We ran r2SCAN+rVV10 on monoclinic TbInZrS5 in P2_1/c and found that its density is 4.96 g/cm³ and its energy above competing phases is 37 meV/atom.

We ran HISS on a sheet of SnHgSe2 (two layers, turned 180°, Se over Sn) and found that its theoretical band gap is 0.17 eV.

We ran DFT-LDA on CaPtAl in P4/nmm and found that its volume is 20.0 Å³/atom. When CaPtAl (Pnma) is measured, the volume is 19.82 Å³/atom (293 K, diffraction).

We ran DFT (PBEsol) on monoclinic Ag4Al2Ga in Pm and found that its density of states within about 0.4 eV of the Fermi level is 0.286 states/eV per atom and its energy of mixing from Ag4Al3 and Ag4Ga3 in the R3m structure is 0.756 meV/atom.